First-principles data

We ran r2SCAN meta-GGA on cubic Zn2Ge3O8(210) surface (P4332) (O termination above a half-occupied layer of Zn and Ge2O3) and found that its computed surface band gap is 2.57 eV.

We ran r2SCAN+rVV10 on tetragonal Rb4CrSe4 (P42/nmc) and found that its energy separation between the spin-up and spin-down valence band maxima is 0.56 eV and its fully spin-polarised energy range at the bottom of the conduction band is 1.00 eV.

As measured, CuAlCr4S8 (F-43m) has an ordered moment of 2.2 μB (for Cr, 2 K, powder neutron diffraction). We ran r2SCAN meta-GGA on cubic CuAlCr4S8 (F-43m) and found that its largest on-site spin moment (sphere-integrated) is 2.74 μ_B and its stabilization energy of the best altermagnetic state over the best competing magnetic state is -24 meV per magnetic atom.

We ran DFT (PBEsol) on tetragonal TiRhCo2 (I4/mmm) (at 4.5 GPa) and found that its frequency of the lowest Γ-point optical mode (negative values denote imaginary frequencies) is 161.6 cm⁻¹.

We ran r2SCAN meta-GGA on ZrRh6Zn (P4/mmm) and found that its compression modulus is 229 GPa.

When monoclinic Y4NiSe2S (P2/m) is calculated with HSE06 hybrid DFT, the computed Eg is 0.00 eV.

When the Si(100) (Fd-3m)/MgGeP2(001) (I-42d) interface, fit 3 is calculated with r2SCAN+rVV10 with dielectric-dependent hybrid r2SCAN band edges (remark: this method missed its lab check), the barrier height for holes going from Si to MgGeP2 is 0.25 eV and the barrier height for electrons going from MgGeP2 to Si is -0.90 eV.

When InCrF3 (C2/m) is calculated with r2SCAN+U+rVV10, the shortest Cr–F bond length is 2.03 Å and the shortest In–F bond length is 2.28 Å.

We ran r2SCAN meta-GGA on orthorhombic TiMo2Si6 (C222) and found that its average Bader volume of Ti is 9.3 Å^3, its average Bader volume of Mo is 14.6 Å^3 and its average Bader volume of Si is 13.8 Å^3.

When hexagonal Ca6FeN5(10-12) surface (P63/mcm) (Ca termination above N, Ca, N, Ca and Fe) is calculated with r2SCAN meta-GGA, the mean in-plane tensile surface stress is 0.8 N/m.

We ran r2SCAN meta-GGA on cubic ordered Na5.5Li2.5Ba7N3 (F-43m) and found that its Vzz at the N nucleus is -0.63 ×10²¹ V/m², its (Vxx − Vyy)/Vzz at the N site is 0.06, its N quadrupolar coupling magnitude is 0.312 MHz and its highest-frequency N NQR line is 0.239 MHz.

We ran HSE06 hybrid DFT on a Mo–H defect pair (Mo(In)–H(i)) in bixbyite In2O3 (remark: shallow levels aren't counted) and found that its most positive stable net charge is 4 e and its minimum stable defect charge q is 2 e.